{"compound": "Pd3SeS3Cl2", "space_group": "#8", "method": "r2SCAN", "volume per atom [Å³/atom]": 22.1}
{"compound": "zinc-blende ZnSe", "space_group": "F-43m", "system": "at 0.5 GPa", "method": "PBEsol", "shear modulus (VRH average) [GPa]": 28.70, "E_VRH [GPa]": 75.51, "elastic stiffness constant C11 [GPa]": 91.75, "elastic stiffness constant C12 [GPa]": 56.41, "elastic stiffness constant C44 [GPa]": 39.73, "experiment": "ZnSe (F-43m) at ambient pressure: shear modulus 29 GPa (polycrystal, 298 K), Young's modulus 67.2 GPa (polycrystal, 298 K, chemical vapour deposited), C11 85.9 GPa (295 K, ultrasonic pulse echo), C12 49.8 GPa (298 K), C44 41.2 GPa"}
{"compound": "LuIr3B2", "space_group": "#191", "method": "PBE", "formation energy from the elements [eV per atom]": -0.65}
{"compound": "ATO-type SiO2 at 370 K and 4 bar", "system": "Xe alone", "method": "VASP (PBE-TS)", "diffusion barrier height [RT]": 0.697, "decimal logarithm of the adsorption Henry coefficient in mmol·g⁻¹·bar⁻¹": 1.22}
{"compound": "AlP", "space_group": "P6cc", "system": "no spin", "method": "r2SCAN", "volume per atom [Å³/atom]": 25.4}
{"compound": "(C2N2SCl2)2(Cl2)", "space_group": "P-1", "method": "r2SCAN+D4", "volume per atom [Å³/atom]": 20.6}
{"compound": "SnI2F2", "space_group": "#146", "method": "an optimally tuned hybrid (PBE-based)", "tuned short-range exact-exchange admixture [%]": 46.6, "WF spread Ω for the orbital used to tune the hybrid [Å²]": 2.35}
{"compound": "W", "space_group": "Im-3m", "method": "r2SCAN", "volume per atom [Å³/atom]": 16.0, "experiment": "volume 15.85 Å³/atom (298 K, diffraction)"}